First-principles data

| crystal | symmetry | case | expt. | method | result |
|---|---|---|---|---|---|
| Cu(BF4)F2 | C2/m | double counting: following, kelvin: 600 | - | r2SCAN+DMFT at 600 K, paramagnetic | paramagnetic DMFT band gap 3.7 eV; largest dynamically screened local magnetic moment along a single axis in the paramagnetic phase (DMFT) 1.77 μB; maximum instantaneous local moment along a single axis (DMFT) 1.82 μB |
| MnIr4 | I4/m | double counting: following, kelvin: 600 | - | r2SCAN+DMFT at 600 K, paramagnetic | paramagnetic DMFT band gap 0.0 eV; maximum instantaneous local moment along a single axis (DMFT) 3.23 μB |
| Mn4NiRhGaSi | Pmm2 | double counting: fixed, kelvin: 600 | - | r2SCAN+DMFT at 600 K with a fixed double counting, paramagnetic | paramagnetic DMFT band gap 0.0 eV; maximum instantaneous local moment along a single axis (DMFT) 3.34 μB |
| Co2MnGe | Fm-3m | - | band gap 0 eV (L21 Heusler, metallic, no gap) | r2SCAN+DMFT at 600 K with a fixed double counting, paramagnetic | paramagnetic DMFT band gap 0.0 eV; maximum instantaneous local moment along a single axis (DMFT) 3.55 μB; largest dynamically screened local magnetic moment along a single axis in the paramagnetic phase (DMFT) 3.35 μB |
| Mn2TiGe | Fm-3m | double counting: fixed, bands: r2scan, kelvin: 600 | - | r2SCAN+DMFT at 600 K with a fixed double counting, paramagnetic | paramagnetic DMFT band gap 0.0 eV; largest dynamically screened local magnetic moment along a single axis in the paramagnetic phase (DMFT) 1.07 μB; maximum instantaneous local moment along a single axis (DMFT) 2.22 μB |
| FeCo7 | Fm-3m | - | - | r2SCAN+DMFT at 600 K with a fixed double counting, paramagnetic | paramagnetic DMFT band gap 0.0 eV; maximum instantaneous local moment along a single axis (DMFT) 2.33 μB; largest dynamically screened local magnetic moment along a single axis in the paramagnetic phase (DMFT) 1.70 μB |
| Mn3Au | P4/mmm | double counting: fixed, kelvin: 600 | - | PBEsol+DMFT at 600 K with a fixed double counting, paramagnetic | paramagnetic DMFT band gap 0.0 eV; largest dynamically screened local magnetic moment along a single axis in the paramagnetic phase (DMFT) 3.70 μB; maximum instantaneous local moment along a single axis (DMFT) 3.83 μB |
| Ni4Pd5Cu | P4/mmm | double counting: fixed, bands: pbesol, kelvin: 600 | - | PBEsol+DMFT at 600 K with a fixed double counting, paramagnetic | paramagnetic DMFT band gap 0.0 eV; DFT+DMFT mass enhancement factor 1.94; electronic specific heat coefficient γ per formula unit from dynamical mean-field theory 113.2 mJ/(mol K²); largest dynamically screened local magnetic moment along a single axis in the paramagnetic phase (DMFT) 0.45 μB; maximum instantaneous local moment along a single axis (DMFT) 1.06 μB |
| SrPd2Ge2 | I4/mmm | - | band gap 0 eV (ThCr2Si2 type, a metal, no gap) | r2SCAN+DMFT at 600 K with a fixed double counting, paramagnetic | paramagnetic DMFT band gap 0.0 eV; DFT+DMFT mass enhancement factor 1.01; equal-time local moment from DMFT 0.701 μB; long-time μ_loc (DMFT) 0.01 μB |
| Mg2CoPd | Fm-3m | double counting: fixed, bands: pbesol, kelvin: 600 | - | PBEsol+DMFT at 600 K with a fixed double counting, paramagnetic | paramagnetic DMFT band gap 0.0 eV; DFT+DMFT mass enhancement factor 1.89; electronic specific heat coefficient γ per formula unit from dynamical mean-field theory 11.9 mJ/(mol K²); largest dynamically screened local magnetic moment along a single axis in the paramagnetic phase (DMFT) 0.51 μB; maximum instantaneous local moment along a single axis (DMFT) 1.34 μB |
| Ni7Ge | Fm-3m | - | - | r2SCAN+DMFT at 600 K with a fixed double counting, paramagnetic | paramagnetic DMFT band gap 0.0 eV; maximum instantaneous local moment along a single axis (DMFT) 1.02 μB; largest dynamically screened local magnetic moment along a single axis in the paramagnetic phase (DMFT) 0.23 μB |
| Ni8Pt3Zn | P4/mmm | double counting: fixed, kelvin: 600 | - | PBEsol+DMFT at 600 K with a fixed double counting, paramagnetic | paramagnetic DMFT band gap 0.0 eV; DFT+DMFT mass enhancement factor 1.80; electronic specific heat coefficient γ per formula unit from dynamical mean-field theory 91.2 mJ/(mol K²); largest dynamically screened local magnetic moment along a single axis in the paramagnetic phase (DMFT) 0.30 μB; maximum instantaneous local moment along a single axis (DMFT) 1.05 μB |
| Ca2La4Ni3N6 | I4/mmm | - | - | PBEsol+DMFT at 600 K with a fixed double counting, paramagnetic | paramagnetic DMFT band gap 0.0 eV; DFT+DMFT mass enhancement factor 1.53; electronic specific heat coefficient γ per formula unit from dynamical mean-field theory 22.8 mJ/(mol K²); maximum instantaneous local moment along a single axis (DMFT) 1.08 μB; largest dynamically screened local magnetic moment along a single axis in the paramagnetic phase (DMFT) 0.25 μB |
| Gd2V2O2Se3 | P63/mmc | double counting: following, kelvin: 600 | - | r2SCAN+DMFT at 600 K, paramagnetic | paramagnetic DMFT band gap 1.8 eV; largest dynamically screened local magnetic moment along a single axis in the paramagnetic phase (DMFT) 2.94 μB; maximum instantaneous local moment along a single axis (DMFT) 3.05 μB |
| Ti3Al | P63/mmc | - | band gap 0 eV (metallic, no gap) | PBEsol+DMFT at 600 K with a fixed double counting, paramagnetic | paramagnetic DMFT band gap 0.0 eV; DFT+DMFT mass enhancement factor 1.23; electronic specific heat coefficient γ per formula unit from dynamical mean-field theory 7.5 mJ/(mol K²); maximum instantaneous local moment along a single axis (DMFT) 1.67 μB; largest dynamically screened local magnetic moment along a single axis in the paramagnetic phase (DMFT) 0.17 μB |
| Nb4SiC3 MAX phase | - | - | - | PBEsol+DMFT at 600 K with a fixed double counting, paramagnetic | paramagnetic DMFT band gap 0.0 eV; DFT+DMFT mass enhancement factor 1.06; electronic specific heat coefficient γ per formula unit from dynamical mean-field theory 9.3 mJ/(mol K²); maximum instantaneous local moment along a single axis (DMFT) 1.69 μB; largest dynamically screened local magnetic moment along a single axis in the paramagnetic phase (DMFT) 0.07 μB |